* Ti5Re3OsPd (10-2) surface (space group Pm, no. 6): DFT (r2SCAN) surface energy γ 2.9 J/m^2
* stannite Cu2ZnGeSe4 (space group I-42m), Ru substituting for Cu, 1 in 8: PBEsol+DMFT max. long-lived d moment (PM state) 2.229 μB, largest instantaneous d-shell magnetic moment 2.440 μB
* α-quartz silica (space group P3221, no. 154), C_Si–Na_i complex: hybrid DFT (HSE06) (remark: the host may rearrange around C_Si–Na_i(-1); C_Si–Na_i can rearrange into a lower defect; the host may rearrange around Na_i(-1)) E_bind (energy cost of separating the pair) for (C_Si-Na_i)′ from C_Si^× + Na_i′ 1.95 eV
* orthorhombic perovskite barium titanate, point defect V_O, site 4e at 0.5 0.24 0.27: DD-RSH-CAM (remark: further charges may be stable; By its imaginary polar vibration the perfect crystal would distort at 0 K, and these numbers are for the undistorted form) E(+2/+1) - E_VBM 3.73 eV
* Ba2Sc2O5 (space group C2/m, no. 12): HSE06+BSE binding energy of the lowest Q = 0 exciton 0.809 eV, optical gap (lowest bright exciton) 4.799 eV, strong-absorption onset (α = 10 μm⁻¹) 4.710 eV, reflectivity R(λ = 589 nm) 11.45 %, refractive index at 589 nm 2.022
* MgHfV2O6 (space group P1, no. 1): r2SCAN+U nearest-neighbour V–O distance 1.94 Å, nearest-neighbour Hf–O distance 2.02 Å, nearest-neighbour Mg–O distance 2.04 Å
* CoNi9Ge2 (space group P4/mmm, no. 123): DFT (r2SCAN) bulk modulus B 213 GPa
* CaAs2O6 (space group P-31m), interstitial O: r2SCAN with HSE06 band edges (remark: further charges may be stable) number of unpaired electrons (q = +3) 1, number of unpaired electrons (q = +1) 1, number of unpaired electrons (q = 0) 0.00, number of unpaired electrons (q = -2) 0.00
* Ti6RhBi2 (space group P-62m, no. 189): DFT (r2SCAN) electronic density of states N(EF) with SO coupling 0.46 per eV per atom
* Sr4RuNbO8 (space group Cmmm, no. 65), 99Ru Mössbauer spectrum: DFT (r2SCAN) Ru isomer shift δ (vs. Ru metal) -0.50 mm/s, eQV_zz(Ru) -1.35 mm/s, EFG Vzz (Ru) -17.5 ×10²¹ V/m², EFG asymmetry parameter η at the Ru site 0.22
* Hf3B4 (101) surface (space group Immm, no. 71), terminated by half a plane of B, with Hf and B beneath: DFT (r2SCAN) E_vac − EF 4.0 eV
* KLiO (space group Cmce), +0.75% shear strain between [100] and [010]: GW (G0W0 from PBEsol) calculated min. direct gap 4.602 eV
* beta-Ga2O3 (space group C2/m): DFT (r2SCAN) effective mass of electrons 0.27 m_0; vs experiment: electron mass = 0.28 m_e (beta, monoclinic)
* Cs2InBiBr6 (space group Fm-3m, no. 225), -1% biaxial strain in the (001) plane: hybrid DFT (HSE06) calculated band gap 1.2 eV
* Ca2LaRuO6 (space group P-1): DFT (r2SCAN) me* at 10° from [11−1] 1.1 m_0, me* at 10° from [111] 1.5 m_0
* AgBi2TeO8 (space group C2/m): DFT (r2SCAN) average Ag Bader charge 1.17 e, average Bi Bader charge 2.24 e, average Te Bader charge 3.38 e, average O Bader charge -1.13 e